* K2PdBr4 (potassium palladium bromide) (P4/mmm, No. 123): DFT (PBEsol) lowest zone-centre optic mode frequency (negative when imaginary) 47.05 cm-1, coefficient of linear expansion at 300 K averaged over the three principal axes 47.37 10⁻⁶/K, linear thermal expansion coefficient perpendicular to the c axis at 300 K 34.20 10⁻⁶/K, linear thermal expansion coefficient parallel to the c axis at 300 K 73.72 10⁻⁶/K, average Grüneisen parameter at 300 K 1.417, isobaric heat capacity at 300 K 179.90 J/(mol K)
* VRuSi (vanadium ruthenium silicide) (F-43m, No. 216): PET-OMAD-S (machine-learned potential) lowest zone-centre optic mode frequency (negative when imaginary) 233.7 cm-1, coefficient of linear expansion at 300 K averaged over the three principal axes 8.210 10⁻⁶/K, average Grüneisen parameter at 300 K 1.995, isobaric heat capacity at 300 K 68.76 J/(mol K), third-law entropy at 298.15 K 82.53 J/(mol K)
* LiTiO2 (lithium titanium oxide) (I41/amd, No. 141): DFT (PBEsol) lowest zone-centre optic mode frequency (negative when imaginary) 224.3 cm-1, coefficient of linear expansion at 300 K averaged over the three principal axes 11.42 10⁻⁶/K, average Grüneisen parameter at 300 K 1.698, isobaric heat capacity at 300 K 76.16 J/(mol K), third-law entropy at 298.15 K 57.36 J/(mol K)
* powellite (CaMoO4): PET-OMAD-S (machine-learned potential) lowest zone-centre optic mode frequency (negative when imaginary) 103.3 cm-1, coefficient of linear expansion at 300 K averaged over the three principal axes 14.50 10⁻⁶/K, average Grüneisen parameter at 300 K 1.418, isobaric heat capacity at 300 K 116.28 J/(mol K), third-law entropy at 298.15 K 124.98 J/(mol K); vs expt.: linear thermal expansion coefficient = 15.9 10⁻⁶/K (scheelite, polycrystal, 298 to 1123 K, dilatometry), Grüneisen parameter = 0.884 (293 K, Hill average from single-crystal elastic constants), heat capacity = 114.3 J/(mol K) (298.15 K, low-temperature calorimetry), standard entropy = 122 J/(mol K) (298.15 K, low-temperature calorimetry)